DFT results

According to r²SCAN, K2AlF5·H2O [Cmcm] has an average volume per atom of 12.3 Å3/atom. Experiment gives it a volume of 12.71 Å³/atom (diffraction).

According to r²SCAN, TmCoC2 [No. 38] has an average volume per atom of 11.4 Å3/atom.